{"formula": "InTiO3", "sg": "P-1, #2", "xc": "r2SCAN+U", "theoretical band gap [eV]": 0.67}
{"formula": "Li2BaSnSe4", "sg": "I-42m", "measured": "band gap 2.18 eV (powder)", "xc": "HSE06", "theoretical band gap [eV]": 2.62}